With HSE, we obtain for HgMg2S2Te [#156] a volume of 26.8 Å³ per atom.
With r2SCAN+U, we obtain for Mn3O4F2 [#14] a volume of 10.3 Å³ per atom.
Experiment gives YS (Fm-3m) a volume of 20.65 Å³/atom (diffraction). With r2SCAN+rVV10, we obtain for rock-salt YS [Fm-3m] a volume of 20.9 Å³ per atom.
Calculations on Co4PtPdNi2 [#65] (10 GPa) with r²SCAN yield a volume of 11.5 Å³ per atom.
As measured, AlICl6 (P21) has a volume of 28.75 Å³/atom (diffraction). Calculations on AlICl6 [#4] with r2SCAN+rVV10 yield a volume of 28.4 Å³ per atom.
Calculations on Zr3Pt4Zn2 [#12] with r²SCAN yield a volume of 17.6 Å³ per atom.
With r²SCAN, we obtain for RbTl2ScF6 [#14] a volume of 19.3 Å³ per atom.
With r²SCAN, we obtain for La6FeBi2 [#189] (remark: doubtful) a volume of 33.3 Å³ per atom.
Calculations on LuSbI6 [#5] with HSE06+D3(BJ) yield a volume of 39.0 Å³ per atom.
Calculations on Ag3Br2Cl3 [#8] with r2SCAN+rVV10 yield a volume of 25.8 Å³ per atom.
With SevenNet-0 (machine-learned potential), we obtain for Ag2CuSbO4 [#1] a volume of 15.4 Å³ per atom.
Calculations on NpCuAs2 [P4/nmm] with r²SCAN yield a volume of 19.3 Å³ per atom.
Calculations on Si9C7 [#160] (2 GPa) with rev-vdW-DF2 yield a volume of 11.5 Å³ per atom.
Calculations on TiZn7 [Fm-3m] with r²SCAN yield a volume of 14.6 Å³ per atom.
Calculations on YAgSn [P-62m] with r²SCAN yield a volume of 23.6 Å³ per atom.
With EAM (force field), we obtain for Ta5W4Mo [#123] (uniaxially strained by -3% along [110]) a volume of 16.6 Å³ per atom.
With rSCAN, we obtain for Hf2AgIn [#123] a volume of 20.2 Å³ per atom.
Calculations on PdPt [Pmmn] with r²SCAN yield a volume of 15.1 Å³ per atom.
With r²SCAN, we obtain for K2MgH2F2 [#139] a volume of 14.6 Å³ per atom.
Calculations on TlCuSbS3 [#63] with r²SCAN yield a volume of 22.5 Å³ per atom.
With DFT-LDA, we obtain for Cu2InGaSe3S [P1] a volume of 21.5 Å³ per atom.
Calculations on C10H9NO6Zn [#2] with r2SCAN+rVV10 yield a volume of 9.4 Å³ per atom.
Calculations on La6Co2Al [#71] with r²SCAN yield a volume of 28.3 Å³ per atom.
With Stillinger-Weber (force field), we obtain for HgCd2Te3 [Imm2] a volume of 33.9 Å³ per atom.
With r²SCAN, we obtain for Y4Cu3In [R-3m] a volume of 22.3 Å³ per atom.
With r²SCAN, we obtain for RbInTe2 [#140] a volume of 37.4 Å³ per atom.
Calculations on stannite Cu2CdGeSe4 [#121] (uniaxially strained by -2.4% along [110]) with MACE-MPA-0 (machine-learned potential) yield a volume of 23.8 Å³ per atom.
With HSE06+D3, we obtain for MgMo2(OH)Te4Cl [#156] a volume of 19.2 Å³ per atom.
Calculations on Cs2BeSnTe4 [#70] with r2SCAN+rVV10 yield a volume of 40.4 Å³ per atom.
Calculations on LaAgPb [P63mc] with optPBE-vdW yield a volume of 28.2 Å³ per atom.
With r²SCAN, we obtain for Ba4AlNbO8 [#14] a volume of 16.5 Å³ per atom.
As measured, Cs2RbYF6 (Fm-3m) has a volume of 22.29 Å³/atom (diffraction). With r²SCAN, we obtain for Cs2RbYF6 [#225] a volume of 22.5 Å³ per atom.